With r²SCAN, we obtain for the (10$\bar{1}$0) surface of intermetallic Sc$_{3}$RhAl$_{3}$Sn$_{2}$ in P$\bar{6}$2m, no. 189 (12.0 Å film) a density of states within about 0.2 eV of the Fermi level of 0.449 states/eV per atom. Calculations on NiAl2 in Fm-3m with r²SCAN yield a density of states within about 0.2 eV of the Fermi level of 0.413 states/eV per atom, a mean Fermi velocity of 9.313 10⁵ m/s, a shear modulus (Hill average) of 58.62 GPa, a Young's modulus (Hill average) of 151.7 GPa, an elastic constant C11 of 203.0 GPa and an elastic constant C12 of 82.01 GPa. With rSCAN, we obtain for Re$_{3}$Si$_{4}$ (rhenium silicide) in I4/mmm, no. 139 (at 4 GPa) a density of states within about 0.2 eV of the Fermi level of 0.380 states/eV per atom. With r2SCAN+SOC, we obtain for intermetallic MnPd$_{3}$ in Pm$\bar{3}$m, no. 221 (on the lattice of MnNi3) a density of states within about 0.2 eV of the Fermi level of 0.743 states/eV per atom, a largest spin moment on one atom of 3.729 μB and a largest orbital moment on one atom, in size of 0.007 μB. When unstrained MnPd3 (I4/mmm) is measured, the ordered moment is 4 μB (powder, for Mn, neutron diffraction).